amorphous O-Ti (33.3 at.% Ti, balance O), interstitial Li, site-averaged by DFT (r2SCAN) (remark: the same calculation in HSE06 failed its lab check; a learned potential made the glass) => transition level above valence band (+1/0) 2.85 eV
L12 UAl3 by r2SCANh => energy of formation -0.43 eV/atom; vs experimental value: formation enthalpy = -105.4 kJ/mol (powder, 293 K, acid solution calorimetry)
CuGeO3 in C2/m, 600 K by r2SCAN+rVV10 => lattice thermal conductivity 6.0 W/(m K), isotopically pure lattice thermal conductivity 6.0 W/(m K), lattice thermal conductivity in 100 nm grains 4.7 W/(m K), lattice thermal diffusivity 1.8 mm²/s, isochoric heat capacity 3.37 MJ/(m³ K), heat capacity weighted anharmonic linewidth percent of frequency 3.0
Ba2Ca2BiSbS in I4mm by r2SCAN+rVV10 (remark: without LO-TO splitting) => top optical phonon 386 cm-1
K2SnGeBr6 in R3 by hybrid DFT (HSE06) => theoretical least direct gap 2.16 eV, theoretical band gap with spin-orbit coupling 1.95 eV, theoretical least direct gap with spin-orbit coupling 1.95 eV
CaCu2Al2 in I4/mmm by DFT (r2SCAN) => absorption of a small sphere in water (400 to 700 nm) 32 μm²/μm³, absorption of a small sphere in water (700 to 1350 nm) 3.5 μm²/μm³
LaCd3P3 in P6_3/mmc by DFT (r2SCAN) => mean Bader charge (La) 1.71 e, mean Bader charge (Cd) 0.61 e, mean Bader charge (P) -1.18 e
Y3Pt in Pnma by DFT (r2SCAN) => magnetisation 0.059 T, spin polarisation at Fermi level 15 %